{"compound": "SrAgAsO4", "space_group": "Cmcm, no. 63", "system": "Cr replacing As (Cr_As), at the chemical potentials of the host's decomposition phases", "method": "r2SCAN with HSE06 band edges", "formation energy with Fermi level in mid gap [eV]": 0.64}
{"compound": "CaMnGe2O6", "space_group": "C2/c", "method": "r2SCAN+U", "Neel temperature [K]": 13, "mean field temperature [K]": 28, "Curie Weiss temperature [K]": -39, "magnon bandwidth [meV]": 3.5, "fastest magnon speed [km/s]": 1.5, "slowest magnon speed [km/s]": 0.55}
{"compound": "C21H21ClO3Sn", "space_group": "R3, no. 146", "method": "r2SCAN+rVV10", "distance to the next valence band [eV]": 0.00}
{"compound": "BaRhSn5", "space_group": "P4/mmm", "method": "r2SCAN", "field gradient Vzz (Ba) [×10²¹ V/m²]": 3.64, "field gradient's asymmetry (Ba)": 0.00, "quadrupole coupling size (Ba) [MHz]": 20.8, "highest NQR line (Ba) [MHz]": 10.4}
{"compound": "CsHf2(AsO4)3", "space_group": "R-3c, no. 167", "method": "r2SCAN", "volume [Å³ per atom]": 16.2}
{"compound": "RbK2Li9Nb12O24", "space_group": "P-31m, no. 162", "method": "r2SCAN", "formation energy [eV per atom]": -2.51}
{"compound": "Na3NdPm2S6", "space_group": "C2/m, no. 12", "method": "r2SCAN", "mean Bader basin volume (Na) [Å³]": 9.6, "mean Bader basin volume (Nd) [Å³]": 18.9, "mean Bader basin volume (Pm) [Å³]": 18.3, "mean Bader basin volume (S) [Å³]": 34.3}
{"compound": "Cmcm BaZnOS(011) on R3m InSe(0001)", "method": "r2SCAN+rVV10", "work of separation [J/m²]": 0.33, "shortest distance across [Å]": 3.47, "interface dipole [eV]": -0.18}
{"compound": "BaLaAlO4", "space_group": "I4mm, no. 107", "method": "WC", "volume [Å³ per atom]": 13.4}
{"compound": "pyrite-type PtBi2", "space_group": "Pa-3", "method": "PBEsol+SOC", "resistivity at 300 K [μΩ cm]": 37.0, "measured": "resistivity = 40 μΩ cm (single crystal, 300 K, dc transport in the)"}
{"compound": "Lu2Cu2In", "space_group": "P4/mbm, no. 127", "method": "r2SCAN+rVV10", "formation energy [eV per atom]": -0.43}
{"compound": "Zr6Ga3C2N", "space_group": "C2/m, no. 12", "method": "r2SCAN", "volume [Å³ per atom]": 16.6}
{"compound": "SrBiO(BO3)", "space_group": "P2_1/c, no. 14", "method": "r2SCAN shifted to the HSE06 gap", "refractive index at 589 nm (along b)": 1.96, "refractive index at 589 nm (perpendicular to the bc plane)": 1.98, "refractive index at 589 nm (along c)": 2.04}
{"compound": "BaFe(SeO4)2", "space_group": "P-1", "system": "at 300 K", "method": "r2SCAN+U", "frequency below which heat is carried in 100 nm grains (50%) [cm-1]": 59, "frequency below which heat is carried in 100 nm grains (90%) [cm-1]": 188}
{"compound": "CsTbSiS4", "space_group": "P2_12_12_1, no. 19", "system": "calculated at 600 K", "method": "r2SCAN+rVV10", "frequency below which heat is carried in 100 nm grains (50%) [cm-1]": 42, "frequency below which heat is carried in 100 nm grains (90%) [cm-1]": 162}
{"compound": "CaTi2O4-type FeCr2O4", "method": "r2SCAN+U shifted to the HSE06 gap", "calculated onset above band gap [eV]": 0.63, "onset of direct absorption at 10 per μm [eV]": 3.92, "direct absorption at 589 nm [per μm]": 0.00, "efficiency of an ideal solar cell 0.5 μm thick by direct absorption [%]": 3.1}
{"compound": "Sc-terminated ScB2(0001)/Al(001) interface", "method": "r2SCAN+rVV10", "work of separation [J/m²]": 3.05, "work of adhesion (at most twice the metal's surface energy) [J/m²]": 2.39, "contact angle [degrees]": 0, "spacing [Å]": 2.38}
{"compound": "MgAlB4", "space_group": "Immm, no. 71", "method": "r2SCAN", "mean Bader basin volume (Mg) [Å³]": 4.6, "mean Bader basin volume (Al) [Å³]": 4.7, "mean Bader basin volume (B) [Å³]": 11.0}
{"compound": "CuSi2P3", "space_group": "Imm2", "system": "electrons", "method": "r2SCAN+SOC", "remark": "The undoped crystal's own electrons and holes change the coefficient by 10 μV/K or more up to 10²⁰ per cm³ at 300 K, up to 10²⁰ at 600 K and up to 10²⁰ at 900 K, and the second set's often at heavier doping and lower temperature too. Those values hang on the overlap, and on giving electrons and holes the same relaxation time. r2SCAN can close a real gap. HSE06 gives these bands a gap of 0.27 eV", "Seebeck coefficient at 900 K (doping 1e+18 per cm³) [μV/K]": -40, "Seebeck coefficient at 900 K (doping 1e+19 per cm³) [μV/K]": -43, "Seebeck coefficient at 900 K (doping 1e+20 per cm³) [μV/K]": -74, "Seebeck coefficient at 900 K (doping 1e+21 per cm³) [μV/K]": -103}
{"compound": "Nb3TeI7", "space_group": "P3m1", "system": "sheet, 2 layers", "method": "HSE12s", "remark": "doubtful", "surface ionization energy [eV]": 4.63}
{"compound": "columbite-type MgV2O6", "system": "Mo replacing vanadium (Mo_V), in the growth limit that most favours this defect", "method": "r2SCAN with HSE06 band edges", "remark": "further charges may be stable", "formation energy with Fermi level at valence band top (charge 0) [eV]": 0.10}
{"compound": "HfMnIrGe", "space_group": "F-43m, no. 216", "method": "LDA", "remark": "without LO-TO splitting", "highest zone-center phonon frequency [cm⁻¹]": 231}
{"compound": "Hf2PtS3Se3", "system": "isolated sheet", "method": "TM", "ionization potential [eV]": 5.75}
{"compound": "anti-CdI2-type Ta2C", "method": "HSE06", "lattice constant a [Å]": 3.096, "lattice constant c [Å]": 4.927, "measured": "a = 3.091 Å (α, hexagonal)"}